First-principles data

According to DFT (PBEsol), monoclinic Nb3Al5As (C2) has a density of states within about 0.2 eV of the Fermi energy of 0.369 states/eV per atom, a Voigt–Reuss–Hill shear modulus of 71.93 GPa, a Young's modulus (Voigt–Reuss–Hill average) of 184.1 GPa, a Poisson's ratio (Voigt–Reuss–Hill average) of 0.279, an aggregate compressional wave velocity VP of 6.500 km s⁻¹ and a shear sound speed (polycrystalline) of 3.596 km s⁻¹.

At the r2SCAN meta-GGA level, Cd3BeO4 (Pmn21) shows a zz component of the Be electric-field-gradient tensor in its principal axis system of -0.064 ×10²¹ V/m², a ηQ(Be) of 0.25, a magnitude of CQ(Be) of 0.082 MHz and a Be NQR frequency ν_NQR (highest line) of 0.041 MHz.

At the r2SCAN+U level, monoclinic TlUCl6 (C2/m) shows a ΔEf of -1.72 eV/atom.

According to r2SCAN meta-GGA, YNiIn5 (P4/mmm) has a width of the hyperbolic region of 0.00 eV and an interband ε2 averaged over 800–2500 nm of 33.

At the r2SCAN meta-GGA level, triclinic Pd7AgAu4 (P-1) shows a magnetic moment of 0.03 μ_B/atom.

According to r2SCAN+U+rVV10 shifted to the HSE06 gap, triclinic Ni(UO2)2(PO4)2·12H2O (P-1) has a refractive index n at 18° from [010] (λ = 589 nm) of 1.57, a real part of the refractive index at 589 nm with the electric field 17° off the a axis of 1.58 and a refractive index at 589 nm approximately along c* of 1.66.

According to r2SCAN+rVV10, rhombohedral Y8BTe3Se3 (R-3m) has an ε2^inter(0.5 eV) of 23, an ε2^inter(0.75 eV) of 18, an ε2^inter(1 eV) of 13, an ε2^inter(1.25 eV) of 12, an ε2^inter(1.5 eV) of 12 and an ε2^inter(2 eV) of 7.0.

At the HSE06 hybrid DFT level, monoclinic RbAm(NH2)3 (C2/c) shows a theoretical VBM–CBM gap of 0.00 eV.

At the r2SCAN meta-GGA level, CsPuSbO6 (Imma) shows a largest local spin moment inside an integration sphere of 2.04 μB, an average spin splitting in the highest 1 eV of occupied states of 0.019 eV, a mean spin splitting ⟨ΔEs⟩ of the empty bands (lowest 1 eV) of 0.014 eV and a ΔE (lowest non-altermagnetic order minus lowest altermagnetic order) of 1.2 meV per magnetic atom.

At the DFT (PBEsol) level, L10 CoPt (P4/mmm) shows a density of states within about 0.2 eV of the Fermi energy of 1.103 states/eV per atom, a mean magnitude of the group velocity on the Fermi surface of 3.954 10⁵ m/s, a spin polarization around the Fermi energy of -61.30 % and a largest local spin magnetic moment μ_spin of 1.827 μB. Measurements on it find an ordered moment of 1.7 μB (for Co, on a powder).

According to DFT (PBEsol), Rb4HCl2Br (P2/m) (+1% uniaxial strain along [100], other dimensions held) has a lowest optical-branch frequency at the BZ center (negative for an imaginary mode) of 36.27 1/cm.

At the PET-OMat-S (machine-learned potential) level, Na2CdSnCl6 (R3) shows a volume of 27.3 Å3/atom.

At the r2SCAN+rVV10 level, cubic Mg3HgTe4 (P-43m) shows a single-crystal elastic constant C11 of 49.7 GPa, a single-crystal elastic constant C12 of 34.4 GPa and a single-crystal elastic constant C44 of 18.6 GPa.

At the r2SCAN meta-GGA level, the 193Ir Mössbauer spectrum of YRu2IrC (P4/mmm) shows an isomer shift at Ir nuclei with respect to a metallic Ir absorber of 0.05 mm/s.

According to r2SCAN, against HSE06's band edges, a Na interstitial in triclinic Hf3ZrO8 (P-1) has a donor level below the CBM of 0.65 eV and a depth of the defect's deepest level from the nearer band edge of 0.65 eV.

According to r2SCAN+U, TlSrCrF6 (Imma) has an E_hull of 36 meV atom⁻¹, a ρ of 5.14 g/cm^3 and a formation enthalpy with spin-orbit coupling of -3.177 eV/atom.

At the r2SCAN with HSE06 band edges level, a H interstitial in orthorhombic MgTa2O6 (magnesium tantalate) (Pbcn) (under the most favorable growth conditions for the defect) shows an E_form (EF at midgap) of 0.38 eV.

At the r2SCAN meta-GGA level, monoclinic InAl2P3 (Cc) shows a theoretical minimum direct band gap of 2.15 eV.

At the HSE06 hybrid DFT level, monoclinic PbLaCoRuO6 (Pc) shows a theoretical minimum direct band gap of 1.77 eV.

At the r2SCAN+rVV10 level, tetragonal Ba2Ag3AuBi4 (P-4m2) shows a CIELAB lightness of 75, an a* value of -3, a b* value of -2 and a chroma C* of 4.

At the r2SCAN+rVV10 level, a-In0.46Ge0.22Sn0.19Zn0.13O1.64 (remark: a learned potential made the glass) shows a harmonic specific heat at 500 K of 0.467 kJ/(kg K) and a harmonic specific heat at 600 K of 0.482 kJ/(kg K).

At the r2SCAN meta-GGA level, tetragonal NbVCu2Ge4 (P4mm) shows a magnetic moment of 0.00 μ_B/atom.

At the r2SCAN meta-GGA level, CaBi4Ti4O15 (Cmc21) shows a bulk-to-shear modulus ratio of 1.58, a longitudinal sound velocity vL of 4.88 km s⁻¹, a transverse elastic wave velocity vt of 2.86 km s⁻¹, a Debye-averaged speed of sound of 3.17 km s⁻¹, a characteristic Debye temperature Θ of 406 K and a theoretical minimum κL of 1.1 W/(m·K).

According to DFT (PBEsol), Pt substituting for Cu in Sc2CuSi3 (Fmmm) (1 in 6) has a density of states within about 0.4 eV of the Fermi energy of 0.372 states/eV per atom.

At the r2SCAN meta-GGA level, trigonal KAlSiO4 (P31c) shows an E_hull of 0.0 meV atom⁻¹, a cohesive energy of 5.95 eV/atom and a ρ of 2.61 g/cm^3. Experimentally, KAlSiO4 (kalsilite, P63) has a density of 2.59 g/cm³.

At the r2SCAN meta-GGA level, behierite (tantalum borate) (T = 600 K) shows a grain-interior phonon thermal conductivity parallel to a at 100 nm grain size of 11 W/(m·K), a phonon thermal conductivity in the b direction inside one 100 nm grain of 11 W/(m·K) and a c-axis lattice thermal conductivity of a single 100 nm grain of 11 W/(m·K).

According to r2SCAN+rVV10 with HSE06 band edges, antisite In on the Y sublattice in monoclinic YSc2In3Se6 (C2/m) (remark: further charges may be stable) has a (0/2−) level relative to the valence band maximum of 0.12 eV and a (0/2−) level's depth below the conduction band minimum of 0.61 eV.

At the r2SCAN+rVV10 level, a ScPt(111)/rhombohedral Al2O3(0001) junction (remark: this method failed a lab check: work of separation) shows an ideal work of separation of 3.38 J m-2.

According to r2SCAN meta-GGA, orthorhombic Sc4Pt7Si2 (Pbam) has a single-crystal elastic constant C11 of 255 GPa, a single-crystal elastic constant C12 of 122 GPa, a single-crystal elastic constant C13 of 144 GPa, a single-crystal elastic constant C22 of 253 GPa, a single-crystal elastic constant C23 of 157 GPa and a single-crystal elastic constant C33 of 248 GPa.

According to r2SCAN+U, trigonal TlZnCrF6 (P312) has a Curie–Weiss θ of -0.77 K.

At the HSE06 hybrid DFT level, rhombohedral CsCl3 (R-3m) shows a lowest optical-branch frequency at the BZ center (negative for an imaginary mode) of 51.00 1/cm.

According to r2SCAN with independent particles and r2SCANh's gap, at long wavelengths, hexagonal ScNb3O6 (P6322) (gap: own, wavelength: 1550, thickness: 500) has a n(0) (IPA) of 2.92 and a zero-frequency birefringence at the independent-particle level of 0.855.